Calculated properties

When CaCo2Sn2 [I4/mmm] is calculated with PBEsol+DMFT, the Sommerfeld coefficient γ is 9.050 mJ/(mol K²).
When YSn3 intermetallic [Amm2, No. 38] is calculated with DFT (r2SCAN), the energy above the hull (EAH) is 118 meV/atom, the E_coh is 3.84 eV per atom, the N(E_F) is 0.45 per eV per atom, the bare Sommerfeld coefficient is 4.20 mJ/(mol K²), the crystallographic density D_x is 6.84 g/cm³ and the formation energy with SOC is -0.363 eV per atom. Experiment gives YSn3 (Pm-3m) a formation enthalpy of -0.5421 eV/atom (calorimetry).
When TlSc3(BO3)4 [R32, No. 155] is calculated with DFT (r2SCAN), the vibrational entropy S_vib at T = 50 K is 20 J/(mol K), the vibrational entropy S_vib at T = 100 K is 74 J/(mol K), the vibrational entropy S_vib at T = 200 K is 200 J/(mol K), the vibrational entropy S_vib at T = 298 K is 314 J/(mol K), the vibrational entropy S_vib at T = 600 K is 576 J/(mol K) and the vibrational entropy S_vib at T = 1000 K is 804 J/(mol K).
When CrPt12 intermetallic [Im-3, No. 204] is calculated with PBEsol+DMFT (remark: not the ground state), the Sommerfeld coefficient γ is 52.71 mJ/(mol K²).
When WVS3Se [P3m1] (+1.5% biaxial strain in the (0001) plane, other dimensions held) is calculated with PBEsol+DMFT, the Sommerfeld coefficient γ is 13.422 mJ/(mol K²).
We ran r²SCAN, harmonic, at constant volume on BaZrN2 (barium zirconium nitride) [P4/nmm, No. 129] and found that its isochoric heat capacity at 298 K from r2SCAN harmonic lattice dynamics is 82.0 J/(mol K).
When NbAuZn [Cmcm] is calculated with PBEsol+DMFT, the Sommerfeld coefficient γ is 6.003 mJ/(mol K²).
When YFeCoP2 (yttrium iron cobalt phosphide) [I-4m2, No. 119] is calculated with DFT (r2SCAN), the energy above the hull (EAH) is 64 meV/atom, the E_coh is 5.00 eV per atom, the N(E_F) is 0.44 per eV per atom, the bare Sommerfeld coefficient is 5.20 mJ/(mol K²) and the crystallographic density D_x is 6.34 g/cm³.
When Li5Cu4P6 (lithium copper phosphide) [Immm, No. 71] is calculated with DFT (r2SCAN), the energy above the hull (EAH) is 0.0 meV/atom, the E_coh is 3.44 eV per atom, the N(E_F) is 0.22 per eV per atom, the bare Sommerfeld coefficient is 7.8 mJ/(mol K²) and the crystallographic density D_x is 3.74 g/cm³.
We ran PBEsol+DMFT on Y2MnFe3Al4C2 [Fmmm, No. 69] and found that its Sommerfeld coefficient γ is 25.82 mJ/(mol K²).
We ran DFT (r2SCAN) on ScCrO4 (scandium chromium oxide) [I41/amd, No. 141] and found that its energy above the hull (EAH) is 52 meV/atom, its E_coh is 5.84 eV per atom, its N(E_F) is 0.39 per eV per atom, its bare Sommerfeld coefficient is 5.46 mJ/(mol K²) and its crystallographic density D_x is 3.85 g/cm³.
When RhPd2Zn3 intermetallic [P4/mmm, No. 123] is calculated with DFT (r2SCAN), the energy above the hull (EAH) is 1 meV/atom, the E_coh is 3.59 eV per atom, the N(E_F) is 0.21 per eV per atom, the bare Sommerfeld coefficient is 3.00 mJ/(mol K²) and the crystallographic density D_x is 10.36 g/cm³.
We ran r²SCAN+U on FePtO4 (iron platinum oxide) [I41md, No. 109] and found that its energy above the hull (EAH) is 30 meV/atom, its N(E_F) is 0.22 per eV per atom, its bare Sommerfeld coefficient is 3.18 mJ/(mol K²), its crystallographic density D_x is 8.14 g/cm³ and its formation energy with SOC is -1.062 eV per atom.
We ran DFT (r2SCAN) on Ba3Pt4Sn4 intermetallic [I-43m, No. 217] and found that its energy above the hull (EAH) is 98 meV/atom, its E_coh is 4.63 eV per atom, its N(E_F) is 0.74 per eV per atom, its bare Sommerfeld coefficient is 19.1 mJ/(mol K²), its crystallographic density D_x is 9.18 g/cm³ and its formation energy with SOC is -0.798 eV per atom.
We ran DFT (r2SCAN) on LiCaCd2F8 (lithium calcium cadmium fluoride) [Pmmm, No. 47] and found that its energy above the hull (EAH) is 93 meV/atom, its E_coh is 3.82 eV per atom, its N(E_F) is 0.51 per eV per atom, its bare Sommerfeld coefficient is 14.5 mJ/(mol K²) and its crystallographic density D_x is 4.69 g/cm³.
We ran DFT (r2SCAN) on amorphous Fe71Hf14Co9Si6 (remark: a learned potential made the glass) and found that its vibrational entropy at 300 K is 3.72 k_B per atom and its zero-point energy per atom is 35.6 meV/atom.
When Pd6Sn2S (palladium tin sulfide) [P-62m, No. 189] is calculated with DFT (r2SCAN), the energy above the hull (EAH) is 96 meV/atom, the E_coh is 4.19 eV per atom, the N(E_F) is 0.30 per eV per atom, the bare Sommerfeld coefficient is 6.30 mJ/(mol K²), the crystallographic density D_x is 10.3 g/cm³ and the formation energy with SOC is -0.400 eV per atom.
When Ba2ZnS2F2 [P-4m2] is calculated with DFT (r2SCAN), the vibrational entropy S_vib at T = 50 K is 23.8 J/(mol K), the vibrational entropy S_vib at T = 100 K is 76.3 J/(mol K), the vibrational entropy S_vib at T = 200 K is 167.3 J/(mol K), the vibrational entropy S_vib at T = 298 K is 230.3 J/(mol K), the vibrational entropy S_vib at T = 600 K is 347.9 J/(mol K) and the vibrational entropy S_vib at T = 1000 K is 436.1 J/(mol K).
We ran DFT (r2SCAN) on ytterbium (Yb) [Im-3m, No. 229] and found that its energy above the hull (EAH) is 0.0 meV/atom, its E_coh is 2.05 eV per atom, its N(E_F) is 0.96 per eV per atom, its bare Sommerfeld coefficient is 2.25 mJ/(mol K²), its crystallographic density D_x is 8.52 g/cm³ and its formation energy with SOC is -0.033 eV per atom. In the lab, Yb (Fm-3m) shows a Sommerfeld coefficient of 2.9 mJ/(mol K²). In the lab, Yb (fcc, Fm-3m) shows a cohesive energy of 38.2 kcal/mol (298 K, heat of sublimation). In the lab, Yb (α) shows a density of 6.98 g/cm³ (293 K).
We ran DFT (r2SCAN) on Ti2VIr5 [Pbam] and found that its energy above the hull (EAH) is 9 meV/atom, its E_coh is 6.99 eV per atom, its N(E_F) is 0.53 per eV per atom, its bare Sommerfeld coefficient is 9.92 mJ/(mol K²), its crystallographic density D_x is 16.05 g/cm³ and its formation energy with SOC is -0.774 eV per atom.
We ran DFT (r2SCAN) on CoPt2 [I4/mmm] and found that its energy above the hull (EAH) is 0.0 meV/atom, its E_coh is 5.52 eV per atom, its N(E_F) is 0.63 per eV per atom, its bare Sommerfeld coefficient is 4.47 mJ/(mol K²), its crystallographic density D_x is 17.73 g/cm³ and its formation energy with SOC is -0.134 eV per atom.
We ran PBEsol+DMFT on the (100) facet of LaNi2SnP (lanthanum nickel tin phosphide) [P4/nmm, No. 129] (4.3 Å thin film) and found that its Sommerfeld coefficient γ is 7.385 mJ/(mol K²).
When CaLa2Ga6 intermetallic [P6/mmm, No. 191] is calculated with DFT (r2SCAN), the energy above the hull (EAH) is 11 meV/atom, the E_coh is 3.73 eV per atom, the N(E_F) is 0.46 per eV per atom, the bare Sommerfeld coefficient is 9.72 mJ/(mol K²) and the crystallographic density D_x is 5.75 g/cm³.
When Nd2Be2SiO7 [P-421m, No. 113] is calculated with DFT (r2SCAN), the vibrational entropy S_vib at T = 50 K is 8 J/(mol K), the vibrational entropy S_vib at T = 100 K is 38 J/(mol K), the vibrational entropy S_vib at T = 200 K is 112 J/(mol K), the vibrational entropy S_vib at T = 298 K is 181 J/(mol K), the vibrational entropy S_vib at T = 600 K is 346 J/(mol K) and the vibrational entropy S_vib at T = 1000 K is 486 J/(mol K).